First-principles data

Formula	Space group	System	Method	Remark	Result	experiment
Cs3F8Pa	C2/c	-	DFT (r2SCAN)	-	calculated bandgap 4.96 eV	-
YScPdZn	P4mm	-	DFT (r2SCAN)	-	free-carrier plasma energy without interband screening 4.43 eV; lowest principal unscreened plasma frequency 3.94 eV; first (lowest) plasmon energy 12.30 eV; plasmonic quality factor −ε1/ε2 at 633 nm 0.55; solar energy absorption of an opaque layer 41 %; luminous transmittance of a 10 nm thick film 44 %	-
RuTa14W	Cmmm	Mössbauer signal from 99Ru nuclei	DFT (r2SCAN)	-	Ru Mössbauer shift δ (w.r.t. Ru metal) 0.01 mm/s; eQV_zz(Ru) -0.11 mm/s; ruthenium electric field gradient (Vzz) -1.39 ×10²¹ V/m²; (Vxx − Vyy)/Vzz at the Ru site 0.08	-
monoclinic nickel tungsten oxide	-	-	r2SCAN+U	-	Ni-projected spin moment magnitude from a calculation with spin-orbit coupling 1.70 μ_B	-
C12H4N4S3	Pna21	at 4.5 GPa	MACE-MPA-0+D3(BJ) (machine-learned potential)	-	mean atomic volume 10.6 Å3/atom	C12H4N4S3 (Pna21) at ambient pressure: volume = 12.41 Å³/atom (173 K, diffraction)
Pd2SnSr2	Fdd2	-	DFT (r2SCAN)	-	Sr 4d partial density of states at the Fermi level per eV per Sr atom 0.096; Pd 4d partial density of states at the Fermi level per eV per Pd atom 0.030; Sn 5s partial density of states at the Fermi level per eV per Sn atom 0.007; Sn 5p partial density of states at the Fermi level per eV per Sn atom 0.090	-
AgCs5I4	I4/mmm	-	r2SCAN+rVV10 shifted to the HSE06 gap	-	static index of refraction (electronic only) 1.83; high-frequency dielectric constant ε∞ 3.35; refractive index n (λ = 589 nm) 2.26; long-wavelength refractive-index anisotropy 0.033; birefringence (λ = 589 nm) 0.483; threshold energy for direct absorption of 1 per micrometer 2.10 eV	-
bismuth selenide iodide	Pnma	-	HSE06 + SOC	-	Seebeck coefficient along b at zero doping and T = 900 K -494 uV/K	-
MoNbTi	Fmm2	-	DFT (r2SCAN)	-	ΔHf -0.02 eV per atom	-
FePd6	C2/m	-	DFT (r2SCAN)	-	net magnetic moment μ 0.77 μ_B/atom	-
Mg7Mo16O56Ru	P1	-	hybrid DFT (HSE06)	-	calculated bandgap 1.30 eV	-
CsLiTe2Zn	I-4m2	-	DFT (r2SCAN)	-	ΔHf -1.06 eV per atom	-
Ga(010) on a monazite-structured LaPO4(001) substrate	-	-	r2SCAN+rVV10	-	interlayer distance at the interface 1.62 Å	-
Ag3PSe4	I-42m	-	r2SCAN+rVV10	has imaginary modes	largest imaginary phonon frequency -26 cm-1; phonon cutoff frequency 403 cm-1; highest Γ-point LO phonon wavenumber 393 cm-1	-
Zr10Si7	P-31m	-	DFT (r2SCAN)	-	free-carrier plasma energy without interband screening 2.51 eV; lowest principal unscreened plasma frequency 1.78 eV; first (lowest) plasmon energy 17.52 eV; solar energy absorption of an opaque layer 48 %; luminous transmittance of a 10 nm thick film 27 %; spectral width of the hyperbolic regime 0.00 eV	-
Se3V2	P-1	-	DFT (r2SCAN)	-	ratio of bulk modulus to shear modulus 1.65; longitudinal wave velocity 4.63 km/s; S-wave velocity VS 2.68 km/s; mean sound speed 2.98 km/s; Debye temperature TD 325 K; amorphous limit of the lattice thermal conductivity 0.75 W/(m K)	-
boron monoselenide	R-3m	-	r2SCAN+rVV10	-	unit cell dimension a 3.257 Å; c-axis length 21.24 Å; ρ 4.585 g/cm3; mean NN distance 1.888 Å; minimum distance from B to any other atom 1.682 Å	-
Ba3V2O8(0001) contacted by Ti2AlN(0001)	-	-	r2SCAN+rVV10 with HSE06 band edges	this method failed a lab check: a barrier's change between two metals on one substrate	Ec − EF at the interface 0.47 eV; EF − Ev at the interface 4.87 eV	-
BaCuLaS3	Cmcm	-	hybrid DFT (HSE06)	-	mean atomic volume 25.3 Å3/atom	-
B4P2AsSb	Amm2	at 5 GPa	hybrid DFT (HSE06)	-	calculated Eg (direct) 1.383 eV	-
Co2GeS4	Fd-3m	absolute temperature 300 K	DFT (r2SCAN)	-	median mean free path of heat-carrying phonons 13 nm; median vg (heat carriers) 2.7 km/s; thermal-conductivity-weighted median phonon lifetime 5.1 ps	-
zinc monoarsenide	Pbca	temperature: 300	DFT (r2SCAN)	-	lattice contribution to the thermal conductivity at 300 K, maximized over direction (Boltzmann equation, r2SCAN functional) 3.63 W/(m K); average lattice thermal conductivity κL at 300 K without isotope scattering (Boltzmann transport equation, r2SCAN) 3.39 W/(m K); 4-phonon to total scattering rate ratio for heat-carrying modes (phonon BTE, r2SCAN, 300 K) 8.5 %; phonon MFP at 50% of cumulative κL at 300 K from the Boltzmann transport equation with r2SCAN 93.2 nm; lattice thermal conductivity along the a axis at 300 K from the Boltzmann transport equation with r2SCAN 2.90 W/(m K); lattice contribution to the thermal conductivity along b at 300 K (Boltzmann transport, r2SCAN meta-GGA) 3.63 W/(m K)	thermal conductivity = 2 W/(m K) (295 K, total conductivity measured at 2-400 K)
Ca2PdPt2	Immm	-	DFT (r2SCAN)	-	number of electrons in occupied 4d states per Pd atom 9.5; band center ε_4d − EF of occupied Pd states -2.72 eV; number of electrons in occupied 5d states per Pt atom 9.3; band center ε_5d − EF of occupied Pt states -3.01 eV	-
Ga3InO6	Cm	-	DFT-PBEsol	-	mean atomic volume 11.4 Å3/atom	-